Calculated properties

Calculations on NiScRhO5 (P21/c) with r²SCAN+U yield a formation energy of -1.84 eV/atom.
With DFT-r2SCAN, we obtain for LaCu$_{2}$AsN (#63) a formation energy of -0.71 eV/atom.
Calculations on Rb$_{4}$Ca$_{3}$Cl$_{10}$ (#139) with r²SCAN+rVV10 yield a formation energy of -2.58 eV/atom.
With r²SCAN+rVV10, we obtain for BaTe$_{3}$ (#113) a formation energy of -1.08 eV/atom.
Calculations on cinnabar-type CdTe with HSE06+D3 yield a formation energy of -0.41 eV/atom. Experimentally, CdTe (F-43m) has a formation enthalpy of -100 kJ/mol (metal solution calorimetry).
Calculations on Pr2Cu7Al3 (P2/m) with DFT-r2SCAN yield a formation energy of -0.35 eV/atom.
With r²SCAN+U, we obtain for LaGd$_{3}$Cr$_{4}$O$_{12}$ (#6) a formation energy of -3.17 eV/atom.
Calculations on SrRuCoO$_{6}$ (#162) with BEEF-vdW (remark: doubtful: it includes the strain energy of another functional's geometry) yield a formation energy of -1.37 eV/atom.
Calculations on Cr$_{4}$Mn$_{3}$ (#139) with DFT-r2SCAN yield a formation energy of 0.03 eV/atom.
With PET-OMat-S (machine-learned potential), we obtain for KTlZn$_{2}$P$_{2}$ (#164) a formation energy of -0.29 eV/atom.
Calculations on Zr$_{2}$FePtSb$_{2}$ (#122) with DFT-r2SCAN yield a formation energy of -0.83 eV/atom.
With DFT (LDA), we obtain for ZnAl$_{2}$SeTe$_{3}$ (#1) (remark: doubtful: it includes the strain energy of another functional's geometry) a formation energy of -0.50 eV/atom.
With mBEEF, we obtain for VRuCoIn (#99) a formation energy of -0.25 eV/atom.
With r²SCAN+SOC, we obtain for HfPd$_{2}$ (#191) a formation energy of -0.51 eV/atom.
With DFT (LDA), we obtain for Ag$_{2}$ZnGeSe$_{2}$S$_{2}$ (#5) a formation energy of -0.35 eV/atom.
Calculations on rocksalt ScN with MACE-MPA-0 (a learned potential that was trained on PBE), at its own relaxed structure and not DFT's yield a formation energy of -1.91 eV/atom. Experimentally, it has a formation enthalpy of -297.9 kJ/mol (NaCl type, 298 K).
Calculations on Hf$_{2}$TaTi$_{3}$N$_{6}$ (#155) with DFT-HSE06 (remark: doubtful: it includes the strain energy of another functional's geometry) yield a formation energy of -1.61 eV/atom.
With r²SCAN+U, we obtain for Li$_{2}$MnIrO$_{6}$ (#5) a formation energy of -1.56 eV/atom.
With DFT-r2SCAN, we obtain for Pb4Cu(SO4)2(OH)6 (P-1) a formation energy of -1.31 eV/atom.
With SevenNet-l3i5 (machine-learned potential), we obtain for Ca$_{8}$Hg$_{6}$AlCd (#65) a formation energy of -0.49 eV/atom.
Calculations on Pd2Pt8Cu (C2/m) with DFT-r2SCAN yield a formation energy of 0.01 eV/atom.
Calculations on Ti$_{2}$AlN MAX phase with DFT-r2SCAN yield a formation energy of -1.29 eV/atom.
With vdW-DF2, we obtain for RbBrCl$_{2}$ (#166) a formation energy of -1.32 eV/atom. In the lab, RbBrCl2 (phase not stated) shows a formation enthalpy of -1.26 eV/atom (298 K).
Calculations on Sr$_{2}$TaNbO$_{7}$ (#8) with TPSS (remark: doubtful: it includes the strain energy of another functional's geometry) yield a formation energy of -2.96 eV/atom.
With DFT-r2SCAN, we obtain for Y$_{5}$Ni$_{6}$In$_{11}$ (#65) a formation energy of -0.49 eV/atom.
Calculations on pseudo-hollandite TlCr$_{5}$Se$_{8}$ with BEEF-vdW yield a formation energy of -0.58 eV/atom.
With GAM, we obtain for B6PBi3Sb2 (P3m1) a formation energy of 0.75 eV/atom.
Calculations on Ba$_{2}$BeSiO$_{2}$N$_{2}$ (#12) with r²SCAN+rVV10 yield a formation energy of -2.19 eV/atom.
Calculations on ReIr$_{3}$Al$_{5}$ (#65) with DFT-r2SCAN yield a formation energy of -0.81 eV/atom.
With r²SCAN+rVV10, we obtain for KDy(C$_{2}$O$_{4}$)(SO$_{4}$)·H$_{2}$O (#14) a formation energy of -1.94 eV/atom.
Calculations on monoclinic CrCl$_{3}$ with vdW-DF3-opt2 yield a formation energy of -1.32 eV/atom. Experimentally, it has a formation enthalpy of -570.3 kJ/mol (monoclinic, 298 K).
With DFT-HSE06, we obtain for LaSc$_{3}$As$_{4}$Te$_{4}$ (#6) a formation energy of -1.21 eV/atom.